Computed values

crystal; symmetry; system; theory; volume [Å³/atom]; measured
AgBO2; I-42d, No. 122; -; PBEsol; 9.1; -
cubanite (CuFe2S3); -; -; B3LYP; 20.1; volume = 18.68 Å³/atom (diffraction)
AsCuGeSe; Pmn21, No. 31; -; r2SCAN; 21.8; -
As2BaTa2; I4/mmm, No. 139; -; r2SCAN; 23.4; -
PtZn3; Pm-3m, No. 221; -; r2SCAN; 14.0; -
A15 Nb3Pt; Pm-3n; -3% biaxial strain in the (110) plane; HSE12s; 16.5; unstrained Nb3Pt (Pm-3n): volume = 16.96 Å³/atom (diffraction)
FrInO2; I-42d; -; r2SCAN; 21.9; -
InMo2N5Th; P-1, No. 2; -; r2SCAN; 13.0; -
Ge2NiTa; P4/mmm, No. 123; -; mBEEF; 14.1; -
AgCu4Ni2; Imm2, No. 44; -; PET-OMat-S (machine-learned potential); 12.3; -
BaF7LaMn; P21/c, No. 14; -; r2SCAN+U; 14.7; -
h-InO3Y; -; -; r2SCAN; 14.0; volume = 13.86 Å³/atom (diffraction)
KNbO3; Amm2; -1.6% biaxial strain in the (010) plane; MS-B86bl; 13.3; unstrained KNbO3 (Amm2): volume = 12.94 Å³/atom (diffraction)
YNi3ZnAl; P2/m; -; r2SCAN+SOC; 14.5; -
Al(OH)2At·2H2O; C2/c; -; r2SCAN+rVV10; 12.2; -
Au3La2Si; Pmm2, No. 25; -; r2SCAN; 24.0; -